First-principles data

With derived from a calculation of effective masses (r2SCAN on HSE06+D3's structure, without spin-orbit coupling), we obtain for PdGeS₃ (Pmma) a m_h* (lightest in-plane direction, r2SCAN) of 0.37 m_0 and a r2SCAN in-plane hole effective mass anisotropy ratio (max/min) of 5.2.
When PbF2 (phase not stated) is measured, the band gap is 5.8 eV (300 K). Calculations on PbF₂ (P3̄m1) with HSE06 yield a theoretical bandgap energy of 3.26 eV.
With PBE+D3(BJ), we obtain for HfPtCl₆ (P312) (at 3 gigapascals) a density of states within about 0.2 eV of the Fermi energy of 0.822 states/eV per atom.
With PBE+D3(BJ), we obtain for a two-dimensional structure of Sb₂Se₃ (Pnma) (3-layer-thick film) a cleavage energy of 0.55 J m-2.
In experiments on NiF2 (P42/mnm), the bulk modulus is 119 GPa. With r2SCAN+rVV10, we obtain for NiF₂ (P3̄1m) a bulk modulus B of 126 GPa.
Calculations on AgCu2Ge (Fm-3m) with PET-OMat-S (machine-learned potential) yield a lowest optical phonon frequency at Γ (imaginary shown as negative) of 119.4 cm⁻¹.
Calculations on CsNbI₃ (P6₃/mmc) with r2SCAN+rVV10 yield a largest local moment of 1.85 Bohr magnetons, a μ_0M of 0.00 T and an energy by which FM order is favored over the best competing order of -177 meV per magnetic atom.
With MEAM (force field), we obtain for Pt₂Al₃ (P3̄m1) ((0001) biaxial strain, ε = +1.5%) a V/N of 16.6 Å³/atom.
With HSE06@PBE, we obtain for AlBNP (P3m1) (+1% uniaxial strain along [11-20]) a theoretical minimum direct band gap of 2.097 eV.
With the study of a defect in DD-RSH-CAM (on r2SCAN's structures), we obtain for the Hᵢ defect in Rb₄TiO₄ (P1̄) a donor ionisation energy E_C − E_D calculated with DD-RSH-CAM of 1.78 eV, an acceptor charge transition level (CTL) of the defect above E_V in DD-RSH-CAM of 4.69 eV and a DD-RSH-CAM energy separation between the deepest defect level and the nearer of the VBM and CBM of 1.78 eV.
With PET-MAD-S 1.6 (machine-learned potential), we obtain for In2AlNAs2 (I-4m2) a lowest optical phonon frequency at Γ (imaginary shown as negative) of 68.99 cm⁻¹.
With PBEsol, we obtain for InGaScAlO₆ (Cm) (remark: doubtful) a hole effective mass (harmonic mean over directions) of 2.741 m_0.
Experiment gives Cu2GeS3 (tetragonal) a density of 4.45 g/cm³. With r²SCAN, we obtain for Cu₂GeS₃ (Cmc2₁) a crystallographic density D_x of 4.48 g/cc, an energy relative to competing phases of 16 meV per atom and a cohesive energy of 3.82 eV atom⁻¹.
In experiments on unstrained ZnO (P63mc), the band gap is 3.2 eV (300 K). Calculations on wurtzite ZnO (P63mc) (+2.25% biaxial strain in the (0001) plane, other dimensions held) with PBE0@PBE yield a theoretical bandgap energy of 3.24 eV.
With r²SCAN, we obtain for L12 ScPt3 (Pm-3m) a lowest optical phonon frequency at Γ (imaginary shown as negative) of 121.1 cm⁻¹, a λ of 0.334 and an average distance an electron travels between collisions at room temperature of 8.669 nm.
Calculations on B1 NaBr (at 4 gigapascals) with PBEsol yield a CBM effective mass of 0.29 m_0.
With r²SCAN, we obtain for SrHgIn (P63/mmc) a crystallographic density D_x of 7.67 g/cc, a cohesive energy of 2.12 eV atom⁻¹ and a total density of states (TDOS) at E_F of 0.38 per eV per atom.
With PBE, we obtain for KCuCoS₂ (Cccm) a V/N of 19.3 Å³/atom.
With TASK, we obtain for half-Heusler TiNiSi a hole effective mass (harmonic mean over directions) of 0.918 m_0.
With HSE06, we obtain for a sheet of ZnSiS3 a theoretical bandgap energy of 0.00 eV.
With r²SCAN, we obtain for Sr₂Sb₂O₃Se₂ (C2) a crystallographic density D_x of 5.20 g/cc, an energy relative to competing phases of 61 meV per atom and a cohesive energy of 4.30 eV atom⁻¹.
With MACE-MPA-0 (machine-learned potential), we obtain for delafossite CuRhO₂ (remark: without LO-TO splitting) a top zone-centre optical mode of 567 cm⁻¹.
Experiment gives YP (Fm-3m) a band gap of 1.0 eV. With HSE06, we obtain for rock-salt YP (Fm-3m) a theoretical bandgap energy of 0.00 eV.
Calculations on PbGaO(PO₄) (P2₁2₁2₁) with r²SCAN yield a theoretical minimum vertical gap between the valence and conduction bands of 4.54 eV.
Calculations on PbHgSiSe₄ (I4̄) with PBE yield a V/N of 27.8 Å³/atom.
Calculations on TiTaW₂ (P4mm) with PBEsol yield a lowest optical phonon frequency at Γ (imaginary shown as negative) of 110.8 cm⁻¹, an ab-plane electron-phonon resistivity at room temperature of 15.50 μΩ cm, a phonon-limited resistivity along the c axis at room temperature of 21.53 μΩ cm, a λ of 0.748 and an average distance an electron travels between collisions at room temperature of 4.023 nm.
In the lab, CdSe (P63mc) shows a bulk modulus of 55 GPa. With PBEsol, we obtain for zincblende CdSe (F4̄3m) a bulk modulus B of 52 GPa.
With PBEsol, we obtain for rocksalt HfB a λ of 0.426 and an average distance an electron travels between collisions at room temperature of 8.539 nm.
Calculations on La₂SnSe₄ (I2₁2₁2₁) with HSE06 yield a theoretical minimum vertical gap between the valence and conduction bands of 2.38 eV and a theoretical band-gap energy (incl. SOC) of 1.96 eV.
With rSCAN, we obtain for ordered Al₀.₇₅In₀.₂₅ (I4/mmm) a density of states within about 0.4 eV of the Fermi energy of 0.396 states/eV per atom and a mixing enthalpy (reference states: In and Al, both in space group I4/mmm) of 174.1 meV per atom.
Calculations on the TiGeO₄(010) surface (Cmmm) (thickness t = 9.6 Å) with PBEsol yield an average nearest-neighbour interatomic distance of 1.879 Å, a slab thickness between the outermost nuclei of 8.918 Å and a minimum interatomic distance of 1.811 Å.
Experiment gives BaCl2 (Pnma) a formation enthalpy of -858.6 kJ/mol. Calculations on cubic BaCl2 (Fm-3m) with LDA yield a formation energy of -2.81 eV atom⁻¹.